DFT results

Eu₂Hf₂O₇ (P4̄m2) was studied in r²SCAN, where its V/N equals 13.7 A^3/atom. Within MACE-MPA-0 (machine-learned potential), AlB2-type B₂Nb (+0.5% [0001] uniaxial strain) is found to have a V/N of 9.6 A^3/atom. Within r²SCAN, Na2BeF4 (Fddd) is found to have a V/N of 11.8 A^3/atom. When Na2BeF4 (P21/c) is measured, the volume is 12.51 Å³/atom (diffraction). Within PBE, Ni3Si (Pm-3m) is found to have a V/N of 10.8 A^3/atom.